Calculations on ZnVP2O7 (P-1, #2) with r²SCAN+U yield a net magnetization of 0.27 μ_B/atom.
Calculations on K12(AsO5)(AsO4)3 (P1) with derived from HSE06, and from the study of self-trapping (r²SCAN+rVV10, with the carrier's self-interaction removed), with any spin-orbit correction yield a calculated separation of the self-trapped hole level from the CBM (any SOC correction included in the gap) of 2.13 eV.
Calculations on NaNi2NpO6 (R3, #146) with r²SCAN+U yield a magnitude of ms(Ni) with SOC of 1.66 Bohr magnetons.
Experiment gives LaOS (Cmce) a volume of 19.43 Å³/atom (diffraction). With r2SCAN, we obtain for LaOS (Cmce, #64) a cell volume per atom of 19.6 Å³/atom.
With r2SCAN, we obtain for the Y3Te2(001) surface (Pnma, #62) a specific surface energy of 0.76 J/m2.
With r2SCAN, we obtain for Ca5InSi2 (I4/mcm) a fractional change in magnetic moment per fractional change in volume of 0.20 and a bulk modulus −V(∂P/∂V) of 37.8 GPa.
Calculations on NiSnSbO6 (C2/c, #15) with HSE06 yield a largest magnitude of the magnetisation integrated over one Ni-centred atomic sphere of 1.75 Bohr magnetons and a largest magnitude of the magnetisation integrated over one O-centred atomic sphere of 0.46 Bohr magnetons.
Calculations on the Zn 2p core level of Zn2VO(PO4)2 (I4cm) (reference: zinc, in space group 194) with r2SCAN yield a binding energy below the valence band edge of 1021.45 eV, a core-level shift of -0.35 eV, an initial-state contribution to the binding energy shift of -3.03 eV and a screening contribution to ΔEB of 2.68 eV.